DFT results

| Compound | Space group | System | Method | Remark | Result | measured |
|---|---|---|---|---|---|---|
| Mg₂Na₃NpSe₆ | C2/m | - | HSE06 | - | calculated lowest direct bandgap 1.38 eV | - |
| BaHLuO₂ | P3₂21 | - | r²SCAN | - | absolute value of the nuclear quadrupole coupling constant of lutetium 1693 MHz; highest NQR transition frequency for Lu 356 MHz; main component V_zz of the EFG tensor at O -2.18 ×10²¹ V/m²; O-site field-gradient asymmetry parameter 0.74; absolute value of the nuclear quadrupole coupling constant of oxygen 1.35 MHz; highest NQR transition frequency for O 0.372 MHz | - |
| tetragonal MnIr(110)/anti-ThCr2Si2-type Gd₂BiO₂(101) stack | - | - | r2SCAN+rVV10 | - | work of separation 1.93 J/m^2; shortest interatomic distance across the interface 2.71 Å; Φ(film) − Φ(substrate) 1.23 eV | - |
| GeOSSr | Pbcm | calculated at 600 K | r²SCAN | - | phonon frequency below which 50% of the heat is carried 49 cm⁻¹; phonon frequency below which 90% of the heat is carried 135 cm⁻¹ | - |
| Cd3HgSe2STe | Cm | - | HSE06 | - | ΔH_f -0.61 eV atom⁻¹ | - |
| TaCl4 | C2/m | at 600 K | r2SCAN+rVV10 | - | median speed of heat-carrying phonons along the highest-κ direction 2.6 km/s; median τ_ph (heat carriers, highest-κ direction) 2.9 ps | - |
| cubic HfC(100)/tetragonal WO₃(001) stack | - | - | r2SCAN+rVV10 | this method failed a lab check: work of separation | work of separation 0.87 J/m^2 | - |
| bcc Th | - | - | r²SCAN | - | 400–700 nm absorption cross section per volume of a sphere in water in the small-particle limit 8.0 μm²/μm³; 700–1350 nm absorption cross section per volume of a sphere in water in the small-particle limit 1.7 μm²/μm³ | - |
| As₂IrLa₂O₂Pd | P4̄m2 | - | r²SCAN | - | real part ε_1 of the complex permittivity for 633 nm light 7.8; imaginary part of the dielectric function at 633 nm 1.2 | - |
| wurtzite GaN | - | Mn–P defect pair (Mn_Ga–P_N) | HSE06 | shallow levels aren't counted | most positive stable net charge 2 e; lowest stable charge state -1 e | - |
| Br₆Eu₄O | P6₃mc | - | r2SCAN+rVV10 | - | Eu 5d PDOS per atom integrated over occupied states 0.9; Eu 5d-band center vs. VBM (occupied states) -5.32 eV; Eu 4f PDOS per atom integrated over occupied states 7.0; Eu 4f-band center vs. VBM (occupied states) -0.22 eV; O 2p PDOS per atom integrated over occupied states 4.8; O 2p-band center vs. VBM (occupied states) -4.46 eV | - |
| 2H-CuO₂Y | - | C-on-O substitution (C_O) | r2SCAN with HSE06 band edges | further charges may be stable | transition level ε(0/−) measured from the VBM 2.20 eV; transition level ε(0/−) measured down from the CBM 1.74 eV; transition level ε(−/2−) measured from the VBM 2.94 eV; transition level ε(−/2−) measured down from the CBM 1.00 eV | - |
| Ca6HfO8 | Fm-3m | La on Ca's site, in the growth that favours it most | r2SCAN with HSE06 band edges | further charges may be stable | formation energy ΔE_f with the Fermi level at the center of the bandgap -0.82 eV | - |
| CuF₆Ru | P1̄ | calculated at 300 K | r²SCAN | - | lattice thermal conductivity 5.5 W/(m·K); lattice thermal conductivity without isotope scattering 5.5 W/(m·K); lattice contribution to the thermal conductivity with 100 nm grains 4.3 W/(m·K); lattice component of thermal diffusivity 2.0 mm²/s; isochoric heat capacity per unit volume 2.76 MJ/(m³ K); anharmonic phonon linewidth as a percentage of phonon frequency (weighted by heat capacity) 2.8 | - |
| InAl4N3As2 | I-4m2 | - | LDA | - | bulk elastic modulus 123 GPa | - |
| amorphous Ge21As18Te47Se14 | - | - | r2SCAN+rVV10 | a learned potential made the glass | ε_∞ 14.1; ε_static 24.5 | - |
| AgSbSr | P6₃/mmc | - | r2SCAN+rVV10 | - | cell volume per atom 28.0 Å^3/atom | volume = 27.93 Å³/atom (diffraction) |
| F₅O₇V₆ | C2 | - | r2SCAN+U | - | magnetization M 0.61 μB/atom | - |
| Au₂F₆Pd | P1̄ | - | HSE06 + spin-orbit coupling | - | intrinsic S at 900 K -868 uV/K | - |
| Cd₂HgMgS₄ | Pm | +2.4% uniaxial deformation along [001] | PBEsol | doubtful | mean electronic dielectric constant ε_∞ 6.273; directionally averaged long-wavelength refractive index 2.505 | - |
| AlCdSbTe | R3m | calculated at 300 K | r2SCAN+rVV10 | - | Λ_median of heat-carrying phonons 54 nm; median phonon group velocity (heat-carrying modes) 1.9 km/s; median relaxation time of heat-carrying phonons 30 ps | - |
| PdSi₂ | Fm3̄m | with the lattice vectors of NiSi₂ | vdW-DF-C09 | - | frequency of the lowest Γ-point optical mode (negative values denote imaginary frequencies) 349.2 cm⁻¹ | - |
| AuNi₆W | P4/mmm | - | r²SCAN | - | magnetization M 0.00 μB/atom | - |
| half-Heusler TiIrAs | F-43m | - | r²SCAN | - | frequency of the lowest Γ-point optical mode (negative values denote imaginary frequencies) 201.4 cm⁻¹; κ_l,avg (300 K) 25.54 W/(m·K); lattice thermal conductivity (κ_xx + κ_yy + κ_zz)/3 at room temperature with one isotope per element 25.93 W/(m·K) | - |
| Ba2Zn2O2TeSe | P3m1 | - | r2SCAN + spin-orbit coupling | - | Seebeck coefficient S (undoped, DOS scattering, 600 K) -622 uV/K; Seebeck coefficient S (undoped, DOS scattering, 900 K) -455 uV/K | - |
| CGa₃N₃Si | Pm | - | HSE06 | - | cell volume per atom 11.0 Å^3/atom | - |
| Ag₃I₅TeZr | Cm | - | r2SCAN+rVV10 | - | ΔH_f -0.53 eV atom⁻¹ | - |
| MnScZr₂ | I4/mmm | - | r²SCAN | - | avg. Bader charge (Sc) 1.06 e; avg. Bader charge (Zr) 0.04 e; avg. Bader charge (Mn) -1.15 e | - |
| La2AgS4 | P21/c | - | r²SCAN | - | energy above the convex hull 28 meV atom⁻¹; cohesive energy (E_coh) 5.06 eV atom⁻¹; density 5.24 g cm⁻³ | - |
| Li2BaSiS4 | I-42m | - | r²SCAN | - | vibrational Helmholtz energy A_vib at 50 K 46 meV atom⁻¹; vibrational Helmholtz energy A_vib at 100 K 43 meV atom⁻¹; vibrational Helmholtz energy A_vib at 200 K 29 meV atom⁻¹; vibrational Helmholtz energy A_vib at 298 K 6 meV atom⁻¹; vibrational Helmholtz energy A_vib at 600 K -106 meV atom⁻¹; vibrational Helmholtz energy A_vib at 1000 K -311 meV atom⁻¹ | - |
| Mg₂Sc₃Zr | P4/mmm | - | r²SCAN | - | ΔH_f -0.03 eV atom⁻¹ | - |
| TiPdGeSi | Pmn21 | - | r²SCAN | - | ΔH_f -0.42 eV atom⁻¹ | - |